Be in No. 194 by DFT-r2SCAN -> theoretical electronic band gap 0.00 eV; vs observed: band gap 0 eV (a metal, no gap)
Pt$_5$Ni$_6$V in No. 71 by r2SCAN+SOC -> orbital moment μ$_L$ of V for b-axis magnetisation 0.005 Bohr magnetons, orbital moment per V atom (M ∥ c) 0.012 Bohr magnetons
Rb3ScSb2 in Ibam by r2SCAN+SOC -> spin-orbit-induced spin splitting in the valence band 0.00 meV, α (VB spin splitting) 0.00 eV Å, conduction-band spin splitting 0.00 meV, CB spin-splitting coefficient α 0.00 eV Å
RuYSr$_2$O$_6$ in No. 225 by DFT-HSE06 -> theoretical direct band gap 2.41 eV
MoN in No. 194, (10$\bar{1}$0) plane strained biaxially by +1.2% by DFT-HSE06 -> theoretical electronic band gap 0.00 eV; vs observed: unstrained MoN (hexagonal, ordered, P63mc): band gap 0 eV (a metal, no gap)
Ag$_2$Ni$_3$Y in No. 191 by DFT-PBEsol -> lowest optical-branch frequency at the BZ center (negative for an imaginary mode) -59.93 cm⁻¹
SnHg$_2$Rb$_2$I$_4$ in No. 139 by r2SCAN+rVV10 -> position of the reflectivity dip 720 nm, reflectivity at the dip wavelength 21 %
Pb$_3$Te$_2$At$_2$ in No. 12 by r2SCAN+rVV10 shifted to the HSE06 gap -> theoretical absorption onset relative to the band gap 0.23 eV, direct-transition absorption onset at α = 10 × 10⁴ cm⁻¹ 2.09 eV, direct contribution to the absorption coefficient at 589 nm 11 per μm, ideal solar cell efficiency for a 0.5 μm thick absorber with direct absorption only 24.7 %
Co6OF11 in C2 by DFT-HSE06 -> theoretical electronic band gap 2.62 eV
In$_2$CuY in No. 63 by r2SCAN+rVV10 -> magnetic moment per atom 0.00 μB/atom
Zn$_2$Pd$_3$Nb in No. 123, (100) surface plane, NbZn$_2$-terminated, with 3 Pd beneath by DFT-r2SCAN -> vacuum work function 3.59 eV
BaCdBiH in P4/nmm by SevenNet-l3i5 (machine-learned potential) -> isotropic shear modulus μ (Hill approximation) 6.44 GPa, VRH-averaged elastic modulus E 18.13 GPa, C11 57.73 GPa, C12 31.24 GPa, C13 26.35 GPa, C33 31.46 GPa
B1 ScN, interstitial hydrogen (H$_{i}$), defect formation energy minimized over growth conditions by r2SCAN with HSE06 band edges -> defect formation energy at mid-gap 1.19 eV
Bi$_7$As$_9$O$_{24}$ in No. 1 by DFT-r2SCAN -> volume 15.8 Å^3/atom
AuInSn2 in Cmcm by DFT-r2SCAN -> intensity reflection coefficient at 450 nm 79 %, intensity reflection coefficient at 550 nm 79 %, intensity reflection coefficient at 633 nm 79 %, intensity reflection coefficient at 650 nm 79 %
AlBa$_3$S$_4$Br in No. 62, evaluated at temperature T = 300 K by r2SCAN+rVV10 -> single-grain lattice thermal conductivity κ$_l$ (a axis, 100 nm grain) 0.66 W m-1 K-1, b-axis lattice thermal conductivity of a single 100 nm grain 0.81 W m-1 K-1, c-axis κ$_{ph}$ within one 100 nm crystallite 0.67 W m-1 K-1